| formula | space group | experiment | theory | calculated band gap [eV] |
|---|---|---|---|---|
| ordered Mg0.25Zn0.75Te | I-42m | Mg0.25Zn0.75Te (alloy, F-43m): band gap 2.4 eV (UV-vis-NIR transmittance) | GW (G0W0@r²SCAN) | 2.84 |
| Ca2Rh3IrSi4 | P-4m2 | - | HSE06 | 0.00 |
| Ca3PbTi4O12 | Pm | - | HSE06 | 3.02 |
| VSi23O48 | P1 | - | HSE06 | 3.10 |
| Cs2(OH)F | P2_1/m | - | HSE06 | 5.45 |
| Na2Ba2BiSb | P-4m2 | - | HSE06 | 1.50 |
| Ca2GeN2 | P4_2/mbc | - | r2SCAN | 0.00 |
| MgPd5Au6 | Cmmm | - | r2SCAN | 0.00 |